Calculated properties

Zr3Cu4Si2 (P-62m) by r2SCAN → ω_p (E ∥ a) 2.1 eV, plasma energy along the c axis 2.3 eV
PdBi (#194) by r2SCAN → ω_p (E ∥ a) 7.3 eV, plasma energy along the c axis 6.6 eV
Sr2PdAu3Al4 (P-4m2) by PBEsol + SOC → intraband plasma frequency Ω_p 4.4 eV, RMS Fermi speed 0.55 ×10⁶ m/s, spin-summed Fermi-level DOS 0.51 per eV per atom, electron–phonon coupling constant λ 0.50, λ_tr 0.53, λ_tr-weighted median phonon energy 8.6 meV
Nb3Te2 (#139) by r2SCAN → intraband plasma frequency Ω_p 4.1 eV, RMS Fermi speed 0.56 ×10⁶ m/s, spin-summed Fermi-level DOS 0.48 per eV per atom, electron–phonon coupling constant λ 0.51, λ_tr 0.54, λ_tr-weighted median phonon energy 17 meV
HoAgPb (#186) by r2SCAN → intraband plasma frequency Ω_p 2.0 eV, RMS Fermi speed 0.54 ×10⁶ m/s, spin-summed Fermi-level DOS 0.12 per eV per atom, electron–phonon coupling constant λ 0.10, λ_tr 0.12, λ_tr-weighted median phonon energy 8.5 meV
NiAs-type nickel bismuthide by r2SCAN → ω_p (E ∥ a) 6.7 eV, plasma energy along the c axis 5.9 eV
tetragonal molybdenum disilicide by r2SCAN → intraband plasma frequency Ω_p 2.3 eV, RMS Fermi speed 0.63 ×10⁶ m/s, spin-summed Fermi-level DOS 0.07 per eV per atom, electron–phonon coupling constant λ 0.08, λ_tr 0.08, λ_tr-weighted median phonon energy 35 meV
ScAg2Al (Fm-3m) by r2SCAN → intraband plasma frequency Ω_p 4.9 eV, RMS Fermi speed 0.64 ×10⁶ m/s, logarithmic moment ω_ln of the Eliashberg function 12 meV, α²F(ω)/ω-weighted RMS phonon energy 17 meV, product λ⟨ω²⟩ of electron-phonon coupling strength and mean-square phonon energy 98 meV², energy below which phonons contribute 50% of the EPC constant λ 9.4 meV
Sc4NbRu5 (#123) by r2SCAN → intraband plasma frequency Ω_p 5.8 eV, RMS Fermi speed 0.65 ×10⁶ m/s, spin-summed Fermi-level DOS 0.48 per eV per atom, electron–phonon coupling constant λ 0.22, λ_tr 0.21, λ_tr-weighted median phonon energy 19 meV
A15 V3Ir by r2SCAN → intraband plasma frequency Ω_p 4.0 eV, RMS Fermi speed 0.44 ×10⁶ m/s, logarithmic moment ω_ln of the Eliashberg function 25 meV, α²F(ω)/ω-weighted RMS phonon energy 28 meV, product λ⟨ω²⟩ of electron-phonon coupling strength and mean-square phonon energy 180 meV², energy below which phonons contribute 50% of the EPC constant λ 28 meV
LaPd4In2 (I4/mmm) by r2SCAN → ω_p (E ∥ a) 5.3 eV, plasma energy along the c axis 5.2 eV
Y3IrPt2Sn3 (#189) by r2SCAN → intraband plasma frequency Ω_p 3.6 eV, RMS Fermi speed 0.53 ×10⁶ m/s, spin-summed Fermi-level DOS 0.38 per eV per atom, electron–phonon coupling constant λ 0.22, λ_tr 0.23, λ_tr-weighted median phonon energy 14 meV
L1₀-ordered AgAu by PBEsol + SOC → ω_p (E ∥ a) 8.0 eV, plasma energy along the c axis 8.2 eV; vs observed: Au0.5Ag0.5 (alloy, Fm-3m): plasma energy = 9.02 eV (film, Drude term of a Drude plus two-critical-point model)
Mg4Ir2GeSi (#187) by PBEsol + SOC → intraband plasma frequency Ω_p 4.8 eV, RMS Fermi speed 0.76 ×10⁶ m/s, logarithmic moment ω_ln of the Eliashberg function 17 meV, α²F(ω)/ω-weighted RMS phonon energy 24 meV, product λ⟨ω²⟩ of electron-phonon coupling strength and mean-square phonon energy 150 meV², energy below which phonons contribute 50% of the EPC constant λ 15 meV
LaRh6Si4 (#187) by r2SCAN → ω_p (E ∥ a) 3.2 eV, plasma energy along the c axis 3.8 eV
Hf2Au (I4/mmm) by PBEsol + SOC → intraband plasma frequency Ω_p 3.7 eV, RMS Fermi speed 0.50 ×10⁶ m/s, logarithmic moment ω_ln of the Eliashberg function 6.6 meV, α²F(ω)/ω-weighted RMS phonon energy 8.8 meV, product λ⟨ω²⟩ of electron-phonon coupling strength and mean-square phonon energy 29 meV², energy below which phonons contribute 50% of the EPC constant λ 5.7 meV